Within DFT-r2SCAN, Ni₂AlSi (space group Fm3̄m, No. 225) is found to have a phonon-limited resistivity at 300 K along the best direction in r2SCAN of 9.53 μΩ cm, a ratio of the highest to the lowest resistivity by direction in r2SCAN of 1, a phonon-limited resistivity at 77 K by Ziman's formula in r2SCAN of 1.44 μΩ cm, a rise of the phonon-limited resistivity with temperature at 300 K in r2SCAN of 0.37 % per K, a Drude lifetime of the electrons at 300 K in r2SCAN of 11.2 fs and a plasma energy in r2SCAN of 6.78 eV.

TaSiAs (space group P4/nmm, No. 129) was studied in PET-OMAD-S (machine-learned potential) (remark: without LO-TO splitting), where its highest zone-center phonon frequency equals 417 cm⁻¹. Measurements on TaSiAs (P4/nmm) find a highest zone-centre phonon of 420 cm⁻¹ (nanostructure, Raman).

Ga₃Al₅As₈ (space group P3m1, No. 156) (+2.4% equibiaxial strain in (112̄0)) was studied in DFT-PBE, where its calculated band gap equals 0.43 eV.

Within DFT-r2SCAN, Lu₇Ru₂Te₂ (space group Imm2, No. 44) is found to have a net magnetic moment of 0.10 μB per atom.

Within r²SCAN+rVV10, zinc nitrate (Zn(NO₃)₂) (space group Pa3̄, No. 205) is found to have a net magnetic moment of 0.00 μB per atom.

tetragonal tungsten(VI) oxide (space group P4/ncc, No. 130) was studied in B3LYP, where its calculated widest gap near the Fermi level equals 2.586 eV and its calculated gap between filled and empty levels equals 2.586 eV. Experiment gives WO3 (monoclinic, P21/c) a band gap of 2.8 eV.

NbRuCo₂ (space group P4/mmm, No. 123) was studied in DFT-PBEsol, where its lowest optical phonon at the zone centre (negative if imaginary) equals 162.7 cm⁻¹, its resistivity from phonons at 300 K (in the basal plane) equals 17.82 μΩ cm, its resistivity from phonons at 300 K (along c) equals 13.93 μΩ cm, its electron-phonon coupling constant λ equals 0.510 and its electrons' mean free path at 300 K equals 5.536 nm.

defect chalcopyrite HgAl₂S₄ was studied in DFT-PBE, where its density equals 3.88 g/cm³, its energy above competing phases equals -26 meV/atom and its cohesive energy equals 3.59 eV/atom. Experiment gives HgAl2S4 (I-4) a density of 4.11 g/cm³ (tetragonal, chalcopyrite type, X-ray density).

Sn₂OF₂ (space group C2/m, No. 12) was studied in GW (G₀W₀@PBE), where its calculated smallest direct gap equals 3.741 eV.

Within DFT-r2SCAN, sodium bismuth fluoride (NaBiF₄) (space group P3, No. 143) is found to have a density of 6.50 g/cm³, an energy above competing phases of -38 meV/atom and a cohesive energy of 3.91 eV/atom.

Within r²SCAN+rVV10, CaHgO2 (space group R-3m) is found to have a density of 6.68 g/cm³, an energy above competing phases of -90 meV/atom and a cohesive energy of 4.12 eV/atom.

Sr3As10P4 (space group P21/c) was studied in r²SCAN, of the electrons alone, at long wavelengths, where its birefringence equals 0.197 and its refractive index equals 3.013.

LiCu₂VSe₄ (space group Pma2, No. 28) was studied in r²SCAN+rVV10, where its net magnetic moment equals 0.00 μB per atom.

Within SevenNet-l3i5 (machine-learned potential), MoNbAlC (space group P6̄m2, No. 187) is found to have a formation energy of -0.36 eV per atom.

Within DFT (LDA), TaPt₂Ga (space group Fm3̄m, No. 225) is found to have a formation energy of -0.45 eV per atom.

RhAgCu₂ (space group P4/mmm, No. 123) (in the NiAgCu₂ lattice) was studied in DFT-PBEsol, where its lowest optical phonon at the zone centre (negative if imaginary) equals 148.7 cm⁻¹.

Ba₂IrSi₅ (space group Amm2, No. 38) was studied in DFT-PBE, where its net magnetic moment equals 0.00 μB per atom.

KAgBr₃ (space group Pnma, No. 62) was studied in HSEsol, where its net magnetic moment equals 0.00 μB per atom.

A neutral Sn vacancy in SnGe3 (space group P-4m2) (32-atom cell, Sn-rich) was studied in DFT-PBEsol (remark: doubtful: it includes the strain energy of another functional's geometry), where its formation energy equals 2.42 eV.

Within SevenNet-0 (machine-learned potential), Na₂In (space group I4/mcm, No. 140) is found to have a volume of 32.4 Å³ per atom.

Within optB88-vdW, a (111)-oriented L12 TiPt₃ surface (space group Pm3̄m, No. 221) (t_film = 13.5 Å) is found to have a density of states within about 0.2 eV of the Fermi level of 0.409 states/eV per atom.

ZrVF₆ (space group R3̄, No. 148) was studied in DFT-HSE06, where its calculated band gap equals 3.32 eV.

Within HSE06@PBE, CaAl2Si2-type BaMg₂As₂ (space group P3̄m1, No. 164) is found to have a calculated band gap of 1.69 eV.

S₂OCl₆ (space group P1, No. 1) was studied in r²SCAN+D4, where its density equals 1.88 g/cm³.